Within HSE06, Cu3N [Pm-3m] is found to have a theoretical Eg^dir of 1.61 eV. In experiments on Cu3N (Pm-3m), the smallest direct gap is 2.15 eV (film, deposited in pure N2 at 5.0 Pa, Tauc plot).
VLiPO4 [Cmcm] (at 300 K) was studied in r2SCAN+U, where its phonon thermal conductivity along the a axis equals 16 W m-1 K-1, its lattice thermal conductivity along the b axis equals 14 W m-1 K-1 and its lattice thermal conductivity along the c axis equals 16 W m-1 K-1.
Hf2MoO6 [P-1] was studied in r2SCAN+U, where its principal EFG component Vzz at the Hf site equals 9.49 ×10²¹ V/m², its EFG asymmetry (Hf) equals 0.41, its Hf NQCC (absolute value) equals 773 MHz, its highest Hf NQR frequency equals 163 MHz, its principal EFG component Vzz at the Mo site equals -8.07 ×10²¹ V/m² and its EFG asymmetry (Mo) equals 0.91.
Within HISS, CaO [P63/mmc] (+0.75% biaxial strain in the (0001) plane) is found to have a theoretical Eg of 5.59 eV. In the lab, unstrained CaO (NaCl type, Fm-3m) shows a band gap of 7.0 eV (approximate value).
Mn2Ca2Si2C [C2/m] was studied in r²SCAN, where its Ca 3d PDOS at EF (states/eV/Ca atom) equals 0.12, its Mn 3d PDOS at EF (states/eV/Mn atom) equals 0.35, its Si 3p PDOS at EF (states/eV/Si atom) equals 0.080 and its C 2p PDOS at EF (states/eV/C atom) equals 0.090.
A C substitutional on N in SnMg2GeN4 [Pmn21] (site 4b at 0.23 0.82 0.11) was studied in HSE06, where its (+2/+3) charge transition level above the VBM equals 0.22 eV, its (+2/+3) charge transition level below the CBM equals 2.51 eV, its (-1/0) charge transition level above the VBM equals 1.77 eV and its (-1/0) charge transition level below the CBM equals 0.96 eV.
FeZnLiF6 [P321] was studied in r2SCAN+U, where its net spin moment equals 0.00 μB/atom.
Within r²SCAN, Mo2K3O7Br [P63/mmc] is found to have an average vibrational frequency of the potassium atoms of 103 1/cm, an average vibrational frequency of the molybdenum atoms of 286 1/cm, an average vibrational frequency of the oxygen atoms of 412 1/cm and an average vibrational frequency of the bromine atoms of 71 1/cm.
Hf2ON2 [P1] was studied in r²SCAN, where its energy above the convex hull equals 0.0 meV per atom, its atomization energy per atom equals 7.50 eV per atom, its crystal density equals 10.49 g/cm3 and its formation energy E_f calculated with spin–orbit coupling (SOC) equals -2.465 eV per atom.
MgCr2Pd8 [C2/m] was studied in r²SCAN, where its incompressibility equals 155 GPa.
petedunnite (CaZnSi2O6) [C2/c] was studied in r²SCAN, where its G equals 62 GPa and its elastic modulus equals 158 GPa.
Ga2BaO4 [Cc] (at 300 K) was studied in r²SCAN, where its wavenumber below which vibrational modes carry 50% of the heat current equals 38 1/cm and its wavenumber below which vibrational modes carry 90% of the heat current equals 161 1/cm.
Within SG4, Bi2La [Cmce] is found to have a mean density of states in a window of roughly ±0.4 eV centred on EF of 0.495 states/eV per atom.
Within r²SCAN, Y3RuRh2 [Cmmm] is found to have a free-carrier plasma energy without interband screening of 4.96 eV, a lowest bare plasma energy over all polarisations of 4.89 eV, a lowest bulk plasmon energy of 11.43 eV, a localized surface plasmon resonance quality factor −ε1/ε2 at 633 nm of 0.31, an αs (opaque sample) of 41 % and a visible light transmission (VLT) through a 10 nm film of 40 %.
MoAg2O4 [Fd-3m] was studied in HSE06, where its theoretical Eg^dir equals 3.60 eV. In experiments on it, the optical gap is 3.38 eV (the highest of five samples, the lowest being 3.30 eV, at an unstated temperature, by diffuse reflectance, on a powder).
ZnZrSc2 [P4mm] was studied in r²SCAN, where its cell volume per atom equals 21.7 Å³/atom.
Co4HfGe2 [P42/mnm] was studied in r²SCAN, where its D(EF) with spin-orbit interaction equals 0.58 per eV per atom.
A Cl substitutional on Te (site 1 of 2) in Bi3Sc8AsTe4 [R-3m] (1 in 8) was studied in r²SCAN, where its cell length a equals 8.338 Å, its unit cell dimension c equals 20.39 Å, its mean distance between the dopant and its 6 nearest neighbours equals 3.310 Å and its relative change in volume per atom equals 0.224 %.
PtCaSrBa2 [P4/mmm] was studied in r²SCAN, where its L* (CIELAB colour) equals 80, its a* equals -2, its CIELAB b* (+ yellow, − blue) equals 35 and its CIELAB chroma C* equals 35.
IrRuB2 [P-6m2] was studied in r²SCAN, where its cell volume per atom equals 10.4 Å³/atom.
Within r²SCAN, Pd8Bi2Te [C2/m] is found to have a L* (CIELAB colour) of 79, an a* of 1, a CIELAB b* (+ yellow, − blue) of 4 and a CIELAB chroma C* of 4.
Within HSE06, Ba2BiTaO6 [C2/m] (-3% uniaxial strain along [010]) is found to have a cell length a of 10.49 Å, a b of 5.856 Å, a unit cell dimension c of 6.169 Å, a crystal density of 8.160 g/cm3, a mean nearest-neighbor separation of 2.166 Å and a shortest bond length from Ta to its first coordination sphere of 1.983 Å.
Within SevenNet-0 (machine-learned potential), Sr2CaRuSe6 [I4/m] is found to have an incompressibility of 50 GPa.
Within r²SCAN, orthorhombic-I ZrO2 [Pbca] is found to have a Zr a-axis RMS displacement at 298 K of 0.054 Å, a √⟨u_b²⟩ of Zr at 298 K of 0.055 Å, a square root of the c-axis mean-square displacement (MSD) of Zr at 298 K of 0.053 Å, an O a-axis RMS displacement at 298 K of 0.072 Å, a √⟨u_b²⟩ of O at 298 K of 0.069 Å and a square root of the c-axis mean-square displacement (MSD) of O at 298 K of 0.067 Å.